First-principles data

According to r2SCAN and r2SCAN+rVV10, Ba$_{2}$Ca$_{2}$BiSbS [I4mm, no. 107] has an electronic permittivity of 8.87, an ionic permittivity of 15.3, a refractive index of 2.98, a birefringence of 0.220, a reflectance below the gap of 0.247 and an electronic polarisability of 42.9 Å³ per formula unit.
According to r²SCAN, MgH4C4O6 [C2/c] has an electronic permittivity of 2.44, an ionic permittivity of 1.65, a refractive index of 1.56, a birefringence of 0.119, a reflectance below the gap of 0.048 and an electronic polarisability of 11.0 Å³ per formula unit.
According to r²SCAN, alpha-Bi$_{2}$O$_{3}$ has an electronic permittivity of 5.92, an ionic permittivity of 25.9, a refractive index of 2.43, a birefringence of 0.161, a reflectance below the gap of 0.174 and an electronic polarisability of 12.4 Å³ per formula unit. When Bi2O3 (P21/c) is measured, the refractive index is 2.45 (at 589 nm).
At the HSE level, Cd$_{2}$Mn$_{3}$O$_{8}$ [C2/m, no. 12] shows an electronic permittivity of 5.57, a refractive index of 2.36, a birefringence of 0.371, a reflectance below the gap of 0.164 and an electronic polarisability of 21.1 Å³ per formula unit.
According to r2SCAN and HSE06, Sr$_{2}$RhRuO$_{8}$ [P1, no. 1] has an electronic permittivity of 6.10, an ionic permittivity of 12.0, a refractive index of 2.47, a birefringence of 1.257, a reflectance below the gap of 0.179 and an electronic polarisability of 26.1 Å³ per formula unit.
At the r2SCAN and r2SCAN+rVV10 level, Ba$_{3}$SbP [P2$_{1}$/c, no. 14] shows an electronic permittivity of 8.61, an ionic permittivity of 10.6, a refractive index of 2.93, a birefringence of 0.169, a reflectance below the gap of 0.242 and an electronic polarisability of 33.8 Å³ per formula unit.
At the HSE level, CdBeS$_{2}$ [Pna2$_{1}$, no. 33] shows an electronic permittivity of 5.16, a refractive index of 2.27, a birefringence of 0.053, a reflectance below the gap of 0.151 and an electronic polarisability of 10.6 Å³ per formula unit.
According to HSE, LaBiO$_{3}$ [C2/c, no. 15] has an electronic permittivity of 3.93, a refractive index of 1.98, a birefringence of 0.097, a reflectance below the gap of 0.108 and an electronic polarisability of 11.3 Å³ per formula unit.
At the r²SCAN level, chalcopyrite ZnGeN$_{2}$ shows an electronic permittivity of 5.62, an ionic permittivity of 4.47, a refractive index of 2.37, a birefringence of 0.011, a reflectance below the gap of 0.165 and an electronic polarisability of 6.56 Å³ per formula unit. In the lab, ZnGeN2 (alloy, P63mc) shows a refractive index of 2.35 (film, at 632.8 nm, rutile prism coupling).
According to HSE, BaMnTeO$_{6}$ [P312, no. 149] has an electronic permittivity of 3.81, a refractive index of 1.95, a birefringence of 0.290, a reflectance below the gap of 0.104 and an electronic polarisability of 15.2 Å³ per formula unit.
According to r2SCAN+U and PBEsol+U, Ni$_{2}$Te$_{3}$O$_{8}$ [C2/c, no. 15] has an electronic permittivity of 4.63, an ionic permittivity of 11.2, a refractive index of 2.15, a birefringence of 0.246, a reflectance below the gap of 0.134 and an electronic polarisability of 24.2 Å³ per formula unit.
At the HSE level, C7H7ClCoN2O4 [C2/c] shows an electronic permittivity of 2.75, a refractive index of 1.66, a birefringence of 0.205, a reflectance below the gap of 0.061 and an electronic polarisability of 19.5 Å³ per formula unit.
At the r2SCAN+U and HSE06 level, dugganite-type Pb$_{3}$Mn$_{3}$(TeO$_{6}$)(PO$_{4}$)$_{2}$ shows an electronic permittivity of 3.49, a refractive index of 1.87, a birefringence of 0.006, a reflectance below the gap of 0.092, an electronic polarisability of 36.5 Å³ per formula unit and a highest polar longitudinal frequency of 1100 cm-1.
At the HSE level, BaGa$_{4}$Sb$_{2}$O$_{12}$ [I4/m, no. 87] shows an electronic permittivity of 3.54, a refractive index of 1.88, a birefringence of 0.060, a reflectance below the gap of 0.094 and an electronic polarisability of 25.1 Å³ per formula unit.
According to HSE, MgScON [P4/mmm, no. 123] has an electronic permittivity of 5.44, a refractive index of 2.33, a birefringence of 0.354, a reflectance below the gap of 0.160 and an electronic polarisability of 6.02 Å³ per formula unit.
According to r²SCAN, ErMoO$_{4}$Br [P-1, no. 2] has an electronic permittivity of 3.78, an ionic permittivity of 6.16, a refractive index of 1.95, a birefringence of 0.092, a reflectance below the gap of 0.103 and an electronic polarisability of 14.0 Å³ per formula unit.
At the HSE level, CaAu2GeSe2S2 [C2] shows an electronic permittivity of 6.22, a refractive index of 2.49, a birefringence of 0.286, a reflectance below the gap of 0.183 and an electronic polarisability of 29.7 Å³ per formula unit.
According to r2SCANh, ordered AgIn$_{0.5}$Ga$_{0.5}$O$_{2}$ [P-3m1, no. 164] has an electronic permittivity of 4.99, a lowest optical vibration at Γ of 27 cm⁻¹ and a highest vibration at Γ, with the longitudinal shift of 684 cm⁻¹.
At the HSE level, graftonite-type Fe$_{3}$(PO$_{4}$)$_{2}$ shows an electronic permittivity of 3.05, a refractive index of 1.75, a birefringence of 0.015, a reflectance below the gap of 0.074 and an electronic polarisability of 14.7 Å³ per formula unit. In the lab, Fe3(PO4)2 (sarcopside, P21/c) shows a refractive index of 1.73 (at 589 nm, greatest principal value, natural mineral).
At the r²SCAN level, tetragonal Sr$_{2}$ZnMoO$_{6}$ shows an electronic permittivity of 4.83, an ionic permittivity of 29.6, a refractive index of 2.20, a birefringence of 0.001, a reflectance below the gap of 0.140 and an electronic polarisability of 16.6 Å³ per formula unit.
At the r²SCAN level, Cd4Al6O12S [I-43m] shows an electronic permittivity of 3.07, an ionic permittivity of 3.59, a refractive index of 1.75, a birefringence of 0.000, a reflectance below the gap of 0.075 and an electronic polarisability of 33.7 Å³ per formula unit.
According to r2SCAN and r2SCAN+rVV10, CaLa$_{2}$Se$_{4}$ [I-42d, no. 122] has an electronic permittivity of 7.65, an ionic permittivity of 12.4, a refractive index of 2.77, a birefringence of 0.017, a reflectance below the gap of 0.220 and an electronic polarisability of 30.1 Å³ per formula unit.
According to r²SCAN, NaYMgWO$_{6}$ [P2$_{1}$, no. 4] has an electronic permittivity of 3.94, an ionic permittivity of 11.8, a refractive index of 1.98, a birefringence of 0.064, a reflectance below the gap of 0.109 and an electronic polarisability of 13.5 Å³ per formula unit.
According to HSE, RbFe$_{2}$S$_{3}$ [Cmcm, no. 63] has an electronic permittivity of 5.16, a refractive index of 2.27, a birefringence of 0.638, a reflectance below the gap of 0.151 and an electronic polarisability of 20.2 Å³ per formula unit.